Formula & Space group & System & Method & Remark & Result & experiment \\
\hline
SrZn2As2 & P-3m1 & on the lattice of SrZn2Sb2 & DFT-PBEsol & doubtful & DOS near EF (about ±0.2 eV) 0.036 states/eV per atom & - \\
TiTaMo₂ & Fm3̄m, No. 225 & - & DFT-r2SCAN & - & DOS near EF (about ±0.2 eV) 1.181 states/eV per atom; mean Fermi speed 4.997 10⁵ m/s; Drude plasma energy ħω_p averaged over directions 7.835 eV; direction-averaged resistivity scaling figure of merit (ρ0λ) 5.000 10⁻¹⁶ Ω m² & - \\
Ni₃Sn₂S₂ & R3̄m, No. 166 & keeping the Rh₃Sn₂S₂ lattice & DFT-PBE & - & DOS near EF (about ±0.2 eV) 0.509 states/eV per atom & - \\
cubic YSn₃ & - & - & DFT-r2SCAN & - & DOS near EF (about ±0.2 eV) 0.521 states/eV per atom; mean Fermi speed 7.778 10⁵ m/s & - \\
Li (lithium metal) & Im3̄m, No. 229 & -0.8% biaxial strain parallel to (001) & DFT-PBEsol & - & DOS near EF (about ±0.2 eV) 0.481 states/eV per atom; mean Fermi speed 8.367 10⁵ m/s; Drude plasma energy ħω_p averaged over directions 6.713 eV; Drude ħω_p (ab-plane component) 6.721 eV; Drude ħω_p (c-axis component) 6.698 eV; direction-averaged resistivity scaling figure of merit (ρ0λ) 9.432 10⁻¹⁶ Ω m² & unstrained Li (Im-3m): plasma energy = 6.4 eV (Drude fit to optical data), plasma energy = 6.4 eV (by fitting optical data) \\
rock salt scandium antimonide & - & - & MS2 & - & DOS near EF (about ±0.2 eV) 0.162 states/eV per atom; mean Fermi speed 7.208 10⁵ m/s & - \\
Ti₂Te₂P & - & atomically thin sheet, bilayer, 0° twist, Te atop Te & rev-vdW-DF2 & - & DOS near EF (about ±0.2 eV) 0.481 states/eV per atom & - \\
AgTi₃ & I4/mmm, No. 139 & keeping the AgAl₃ lattice & DFT-PBEsol & - & DOS near EF (about ±0.2 eV) 1.564 states/eV per atom; mean Fermi speed 1.779 10⁵ m/s; Drude plasma energy ħω_p averaged over directions 3.344 eV; Drude ħω_p (ab-plane component) 3.463 eV; Drude ħω_p (c-axis component) 3.092 eV; direction-averaged resistivity scaling figure of merit (ρ0λ) 10.24 10⁻¹⁶ Ω m² & - \\
alpha-Sn & Fd-3m & - & PW91 & - & DOS near EF (about ±0.2 eV) 0.083 states/eV per atom & - \\
CdSe (cadmium selenide) & Fm3̄m, No. 225 & - & vdW-DF-C09 & doubtful & DOS near EF (about ±0.2 eV) 0.164 states/eV per atom & - \\
CrB₄ (chromium tetraboride) & Immm, No. 71 & (110) slab, 4.8 Å thick film & BLYP & doubtful & DOS near EF (about ±0.2 eV) 0.499 states/eV per atom & - \\
CuCdGaO₃ & P3m1, No. 156 & - & DFT-PBEsol & doubtful: the average over energy may be far from the value at the Fermi level itself, and can even change the other way & DOS near EF (about ±0.2 eV) 0.523 states/eV per atom & - \\
Ag₂CuRu & P3m1, No. 156 & keeping the Ag₂CuAl lattice & rev-vdW-DF2 & - & DOS near EF (about ±0.2 eV) 0.864 states/eV per atom; mean Fermi speed 3.736 10⁵ m/s; near-EF spin polarization -0.55 % & - \\
epsilon-Au₃In & - & (100) slab, 7.1 Å thick film & DFT-PBE & doubtful: the k-mesh, or the interpolation on it, may be too coarse & DOS near EF (about ±0.2 eV) 0.388 states/eV per atom & - \\
IrS₂ (iridium disulfide) & P4₂/mnm, No. 136 & - & DFT-r2SCAN & - & DOS near EF (about ±0.2 eV) 0.869 states/eV per atom & - \\
CaNi₂Si₂ & I4/mmm, No. 139 & - & MS2 & - & DOS near EF (about ±0.2 eV) 0.562 states/eV per atom & - \\